In the gas phase, antimony has an ionization energy of 831 kJ/mol as a free atom.

The ionization energy of the tellurium atom is 869 kJ/mol.

Iodine's ionization energy is 1008 kJ/mol.

In the gas phase, xenon has an ionization energy of 1170 kJ/mol as a free atom.

What is the ionization energy of cesium? It is 376 kJ/mol.

In the gas phase, barium has an ionization energy of 503 kJ/mol as a free atom.

Lanthanum has an ionization energy of 538 kJ/mol.

The ionization energy of cerium is 534 kJ/mol.

For praseodymium, the ionization energy is 528 kJ/mol.

Neodymium's ionization energy is 533 kJ/mol.